First-principles data

Na2BeGeSb2 (#156); PET-OMAD-S (machine-learned potential); shear modulus (Hill average) 17.54 GPa; Young's modulus (Hill average) 44.44 GPa; elastic constant C11 85.85 GPa; elastic constant C12 20.64 GPa; elastic constant C13 14.06 GPa; elastic constant C33 38.90 GPa
CeFe2GeO6 (C2/m); r²SCAN+U; formation energy -2.1 eV per atom
film of cubic TaN(100) on K2UO4(001); r²SCAN+rVV10 (remark: this method failed a lab check: work of separation); work of separation 1.05 J/m²
Sc2Cu6Zn (#164); DFT (r2SCAN); field gradient Vzz (Sc) 0.24 ×10²¹ V/m²; field gradient's asymmetry (Sc) 0.00; quadrupole coupling size (Sc) 1.26 MHz; highest NQR line (Sc) 0.270 MHz; field gradient Vzz (Cu) 2.31 ×10²¹ V/m²; field gradient's asymmetry (Cu) 0.50
cadmium metagermanate ilmenite; MACE-MPA-0 (machine-learned potential); volume 12 Å³ per atom; vs expt.: CdGeO3 (C2/c): volume = 13.41 Å³/atom (diffraction)
MgPtPd2 (P4/mmm), -2% biaxial strain in the (001) plane; vdW-DF-cx; lowest optical phonon at the zone centre (negative if imaginary) 125.4 cm⁻¹
ZnVSF5 (#2), (001) surface, top layer Zn, then 2 F and, on the other side, top layer S, then S; DFT (r2SCAN); mean surface energy 0.25 J/m²; mean tensile surface stress averaged over directions -0.7 N/m
ScAsO3 (#15), at a temperature of 600 K; DFT (r2SCAN); lattice thermal conductivity within one 100 nm grain (a) 2.5 W/(m K); lattice thermal conductivity within one 100 nm grain (b) 1.7 W/(m K); lattice thermal conductivity within one 100 nm grain (c) 2.7 W/(m K)
Li5OsO6 (#12), 189Os nuclear gamma resonance (NGR) spectrum; DFT (r2SCAN); isomer shift against a source of ¹⁸⁹Ir (Os) -1.93 mm/s
indium monobismuthide (InBi) (#129); r²SCAN+rVV10; calculated band gap with spin-orbit coupling 0.00 eV
ZrFeSi (#62); DFT (r2SCAN); field gradient Vzz (Si) 1.25 ×10²¹ V/m²; field gradient's asymmetry (Si) 0.26
Sc5Te (#123); DFT (r2SCAN); states at the Fermi level 0.92 per eV per atom